First-principles data

According to HSE06, FeGe2 [I4/mcm] (-2.4% uniaxial strain along [001]) has a computed band gap of 0.0 eV. As measured, unstrained FeGe2 (I4/mcm) has a band gap of 0 eV (metallic, no gap).
According to HSE06, Mg5OSe4 [Immm] has a computed band gap of 2.2 eV.
At the HSE06 level, LaYMgO4 [Pnma] shows a computed band gap of 3.8 eV.
At the HSE06 level, SrAl2Cl8 [I4_1/acd] shows a computed band gap of 7.1 eV.
At the HSE06 level, BaBiZnF7 [P2_1/c] shows a computed band gap of 6.7 eV.
According to r²SCAN, Mo6ZnSi [Pm-3] has a computed band gap of 0.0 eV.
At the PBEsol level, Mg3HgTe4 [P-43m] (at 8 GPa) shows a computed band gap of 1.4 eV.
At the HSE06 level, Cu2CdGeSeS3 [Cm] shows a computed band gap of 1.4 eV.
At the r²SCAN+D3(BJ) level, CI3F3Si [C2/m] (at 3 GPa) shows a computed band gap of 2.9 eV.
At the HSE06 level, C4HClN2S2 [P2_1/c] shows a computed band gap of 2.3 eV.
At the HSE06 level, PtSn2O6 [P42/mnm] shows a computed band gap of 3.1 eV.
At the r²SCAN level, BaMoSbO6 [P312] shows a computed band gap of 0.0 eV.
At the HSE06 level, MoPd2Au2 [P-3m1] shows a computed band gap of 0.0 eV.
According to HSE06, C14H12B2O4 [P2_1/c] has a computed band gap of 3.2 eV.
According to HSE06 with spin-orbit coupling, ZnAl2O4 spinel [Fd-3m] has a computed band gap of 6.0 eV.
According to HSE06, Na6CdF8 [Fm-3m] has a computed band gap of 6.8 eV.
At the PBEsol level, ScAgS2 [C2] shows a computed band gap of 0.8 eV.
At the HSE06 level, Na2GdF6 [P321] shows a computed band gap of 0.5 eV.
According to r²SCAN, A15 Cr3Rh has a computed band gap of 0.0 eV. In experiments on it, the band gap is 0 eV (A15, a metal, no gap).
At the DD-RSH-CAM level, CsRbLi4Br6 [C2/m] (on the lattice of CsRbLi4Cl6) shows a computed band gap of 7.5 eV.
According to HSE06, GaRh5S8 [F-43m] has a computed band gap of 0.3 eV.
At the HSE06 level, δ′-SrSiO3 [P21/c] shows a computed band gap of 6.5 eV.
At the r²SCAN+U level, Ca3WO6 [Pc] shows a computed band gap of 3.8 eV. Experimentally, Ca3WO6 (P21/c) has a band gap of 3.6 eV (powder, diffuse reflectance).
At the HSE06 level, Bi14PdBr16 [P-1] shows a computed band gap of 1.6 eV.